PBEsol+DMFT predicts that 1T-NbS2 has a Sommerfeld coefficient γ of 5.229 mJ/(mol K²). Measurements on NbS2 (P63/mmc) find a Sommerfeld coefficient of 18.39 mJ/(mol K²) (below 10 K, from the heat capacity, on a polycrystal).